DFT results

## KNa4Sb4 (space group Immm, #71)
r2SCAN+rVV10 results
energy width ΔE of the transparent range above the lowest plasmon resonance: 0.15 eV
hyperbolic bandwidth: 2.52 eV
CIE 1976 a,b chroma: 5
L*: 76
a* (+ red, − green): -2
b* value: -4

## Lu2SnC (space group P63/mmc, #194)
DFT-PBEsol results
ρ_calc: 10.00 g cm⁻³
electronic density of states at the Fermi level N(E_F): 0.43 per eV per atom

## GaAlN2 (space group R-3m, #166)
PBEsol on HSE06 bands+SOC results
electron mobility averaged over all directions at 300 K: 550.5 cm²/(V s)
basal-plane component of the electron mobility tensor at 300 K: 522.9 cm²/(V s)
mobility of electrons parallel to the c axis at T = 300 K: 605.6 cm²/(V s)
hole mobility μ_h at 300 K (averaged over directions): 42.33 cm²/(V s)
300 K ab-plane hole mobility μ_h: 40.27 cm²/(V s)
c-axis μ_p at 300 K: 46.44 cm²/(V s)
experimental value: Al0.5Ga0.5N (alloy, P63mc): electron mobility 33.6 cm²/(V s) (film, doped, 1.4e+18 carriers per cm³, 295 K, Hall mobility, van der Pauw Hall effect), electron mobility 74 cm²/(V s) (film, 4.4e+18 carriers per cm³, n-type, Si-In co-doped); Al0.5Ga0.5N (alloy, wurtzite, P63mc): hole mobility 2.7 cm²/(V s) (film, 2.2e+17 carriers per cm³, p-type, Mg-doped, on AlN/sapphire template)

## anatase TiO2 (space group I41/amd, #141)
Boltzmann equation in r2SCAN results
wave-like tunneling fraction of the lattice thermal conductivity at 300 K from the Boltzmann transport equation with r2SCAN: 6 %
average lattice thermal conductivity at 300 K (r2SCAN): 9.9 W/(m·K)
anisotropy factor κ_lat(max)/κ_lat(min) at T = 300 K from the BTE with the r2SCAN meta-GGA: 2.05
lowest directional κ_L at 300 K (r2SCAN, phonon BTE): 5.81 W/(m·K)
mean phonon Γ/ω at 300 K (r2SCAN BTE): 3.9 %
experimental value: TiO2 (anatase, I41/amd): thermal conductivity 5.7 W/(m K) (300 nm polycrystalline sputtered film, through-thickness, electrical conductivity below 3 S/m, pulsed light heating thermoreflectance)

## Cu2O (space group Pn-3m, #224)
DFT-r2SCAN results
modulus of elasticity in shear: 7 GPa
tensile modulus: 22 GPa
experimental value: shear modulus 10.3 GPa (Cu2O type, 293 K, Hill average from single-crystal elastic constants, ultrasonic pulse), Young's modulus 30.12 GPa (cuprite, 293 K)

## Y2NiMn5O12 (space group Immm, #71)
DFT-r2SCAN results
volume per atom: 10.3 Å^3/atom

## antifluorite K2Te, (001)-plane biaxial strain: +1%
DFT-r2SCAN results
conduction-band effective mass: 0.32 m_0

## V2O5 (space group I41)
DFT-r2SCAN results
ρ_calc: 1.80 g cm⁻³
cohesive energy per atom: 5.77 eV/atom
experimental value: V2O5 (Pmmn): density 3.352 g/cm³ (295.8 K), cohesive energy 5.6292 eV per atom (0 K)

## zinc-blende BeSe, uniaxial strain ∥ [110]: -2.4%
PBEsol on HSE06 bands+SOC results
electron mobility averaged over all directions at 300 K: 649.2 cm²/(V s)
electron mobility μ_e in the loading direction at T = 300 K: 570.9 cm²/(V s)
mean transverse electron mobility (⊥ to the loading axis, 300 K): 688.4 cm²/(V s)
hole mobility μ_h at 300 K (averaged over directions): 455.3 cm²/(V s)
μ_p (∥ stress, 300 K): 820.7 cm²/(V s)
average hole mobility perpendicular to the stress at 300 K: 272.6 cm²/(V s)

## Pr2Rh3Ir3B4 (space group P6/mmm, #191)
r2SCAN+rVV10 results
maximum Drude plasma frequency: 6.48 eV
plasma frequency anisotropy ω_p,max/ω_p,mid: 2.3

## CsPaSe3 (space group Pm-3m, #221)
r2SCAN+rVV10 results
ΔH_f: -1.64 eV/atom

## SrCo2O4 (space group Ama2, #40)
r2SCAN+U results
volume per atom: 14.2 Å^3/atom

## Hg4OF2 (space group Fdd2, #43)
r2SCAN+rVV10 results
ρ_calc: 10.47 g cm⁻³
energy above the convex hull of competing phases: 23 meV/atom
cohesive energy per atom: 1.98 eV/atom

## KBeAlF6 (space group F-43m)
DFT-PBE results
ρ_calc: 3.13 g cm⁻³
energy above the convex hull of competing phases: 215 meV/atom
cohesive energy per atom: 4.77 eV/atom

## ScMgIr2 (space group Fm-3m, #225)
DFT-r2SCAN results
ρ_calc: 12.03 g cm⁻³
energy above the convex hull of competing phases: 2 meV/atom
cohesive energy per atom: 5.76 eV/atom
electronic density of states at the Fermi level N(E_F): 0.40 per eV per atom

## Ni3Fe2GeO8 (space group R-3m)
DFT-r2SCAN results
net spin moment: 0.29 Bohr magnetons per atom

## PaIr3B2 (space group P6/mmm, #191), interstitial hydrogen (H_i)
DFT-PBEsol results
single-atom hydrogen binding energy in the host: -0.54 eV
ΔV on adding one H atom: 2.7 Å³
H-induced change in net cell magnetic moment (one atom added): 0.00 μ_B

## HeAlF3 (space group Pm-3m, #221), gap: HSE06, wavelength: 157, thickness: 500
r2SCAN+rVV10 results
theoretical Kane energy at the minimum direct band gap: 8.86 eV

## Na2LiP (space group Cmcm, #63)
r2SCAN+rVV10 results
ρ_calc: 1.67 g cm⁻³
energy above the convex hull of competing phases: 64 meV/atom
cohesive energy per atom: 2.37 eV/atom

## GaAl2P2Sb (space group P3m1), +2% uniaxial strain along [0001]
GW (G₀W₀@PBE) results
theoretical smallest direct gap: 1.023 eV

## gamma-In2S3, atomically thin sheet, layer count 2
HSE06@PBE results
conduction band minimum below the vacuum level: 5.77 eV

## YScAlN3 (space group P3m1)
SevenNet-l3i5 (machine-learned potential) results
wavenumber of the lowest-lying optical phonon at the Brillouin zone centre (negative if imaginary): 139.6 1/cm

## La3Sb2Te (space group Immm, #71)
DFT-r2SCAN results
ρ_calc: 6.24 g cm⁻³
energy above the convex hull of competing phases: -16 meV/atom
cohesive energy per atom: 4.87 eV/atom
electronic density of states at the Fermi level N(E_F): 0.35 per eV per atom

## Ge2Au2Te5 (space group P-3m1)
RPBE results
remark: doubtful: it includes the strain energy of another functional's geometry
ΔH_f: 0.01 eV/atom

## TiNbGe (space group P3m1, #156)
DFT-r2SCAN results
remark: without LO-TO splitting
ω_max(Γ): 275 1/cm

## RbBaInI4 (space group I212121, #24)
r2SCAN+rVV10 results
net spin moment: 0.00 Bohr magnetons per atom

## Ba2Rh3Ir (space group R-3m, #166)
DFT-r2SCAN results
net spin moment: 0.16 Bohr magnetons per atom

## LaOCl (space group P4/nmm, #129), at a pressure of 4.5 GPa
PBEsol+D3 results
volume per atom: 17.8 Å^3/atom
experimental value: LaOCl (P4/nmm) at ambient pressure: volume 19.46 Å³/atom (diffraction)

## Au4Zn3Bi2 (space group I4/mmm, #139)
r2SCAN+rVV10, from the Fermi surface results
average plasma frequency: 5.48 eV

## SnZnSeTe (space group R3m, #160)
DFT-PBEsol results
D(E) averaged from about 0.2 eV below to about 0.2 eV above E_F: 0.208 states/eV per atom
mean Fermi velocity ⟨v_F⟩: 6.474 10⁵ m/s

## Ir3PtB4 (space group P63/mmc)
DFT-r2SCAN results
ρ_calc: 16.00 g cm⁻³
energy above the convex hull of competing phases: 120 meV/atom
cohesive energy per atom: 6.61 eV/atom
electronic density of states at the Fermi level N(E_F): 0.36 per eV per atom

## Ag3Co2F7 (space group P-1, #2)
r2SCAN+U results
ρ_calc: 5.96 g cm⁻³
energy above the convex hull of competing phases: 26 meV/atom